Calculated properties

formula & symmetry & method & remark & result & experiment \\
\hline
Sr$_8$Y$_3$Cu$_8$InNb$_4$O$_{32}$ & P1 & r²SCAN & - & largest atom-resolved magnetic moment 0.52 μB; magnetization 0.00 T & - \\
CuMgFeO$_4$ & Imma & r²SCAN+U & - & largest atom-resolved magnetic moment 4.02 μB; magnetization 0.00 T; energy by which FM order is favored over the best competing order -4 meV per magnetic atom & - \\
AgScV$_2$Te$_4$ & P2$_1$/m & HSE06 & - & largest atom-resolved magnetic moment 2.64 μB; magnetization 0.00 T; energy by which FM order is favored over the best competing order -77 meV per magnetic atom & - \\
Y$_3$TiO$_6$ & P1 & r²SCAN+U & - & largest atom-resolved magnetic moment 0.69 μB; magnetization 0.00 T; energy by which FM order is favored over the best competing order -1 meV per magnetic atom & - \\
Mn$_2$GaPo & I4/mmm & r²SCAN & - & largest atom-resolved magnetic moment 3.93 μB; magnetization 0.00 T; magnitude of the spin polarisation of the Fermi-level density of states 0.00 %; energy by which FM order is favored over the best competing order -140 meV per magnetic atom & - \\
ZnNiZrO4 & P4122 & r²SCAN+U & - & largest atom-resolved magnetic moment 1.68 μB; magnetization 0.00 T; energy by which FM order is favored over the best competing order -1.6 meV per magnetic atom & - \\
Sr6Ge & P21/c & r²SCAN & the magnetic order is undecided & largest atom-resolved magnetic moment 0.05 μB; magnetization 0.02 T; magnitude of the spin polarisation of the Fermi-level density of states 14 % & - \\
MnRhGa & P3m1 & r²SCAN & - & largest atom-resolved magnetic moment 3.83 μB; magnetization 1.13 T; magnitude of the spin polarisation of the Fermi-level density of states 41 %; energy by which FM order is favored over the best competing order 8 meV per magnetic atom & - \\
FeVO4 & P3121 & r²SCAN+U & - & largest atom-resolved magnetic moment 3.78 μB; magnetization 0.00 T; energy by which FM order is favored over the best competing order -18.3 meV per magnetic atom & FeVO4 (P-1): ordered moment 4.51 μB (for Fe, the largest of three sites, along the ellipse's major axis, at 2 K, by neutron diffraction) \\
GdInO$_2$ & P3m1 & r²SCAN & the magnetic order is undecided & largest atom-resolved magnetic moment 6.87 μB; magnetization 0.00 T; magnitude of the spin polarisation of the Fermi-level density of states 0.00 %; energy by which FM order is favored over the best competing order -4 meV per magnetic atom & - \\
Hf$_3$B & Pnma & r²SCAN & the magnetic order is undecided & largest atom-resolved magnetic moment 0.06 μB; magnetization 0.05 T; magnitude of the spin polarisation of the Fermi-level density of states 1 %; energy by which FM order is favored over the best competing order 1 meV per magnetic atom & - \\
Ba3MnAsF5 & P63mc, no. 186 & r²SCAN+U & - & largest atom-resolved magnetic moment 4.06 μB; magnetization 0.00 T; energy by which FM order is favored over the best competing order -35 meV per magnetic atom & - \\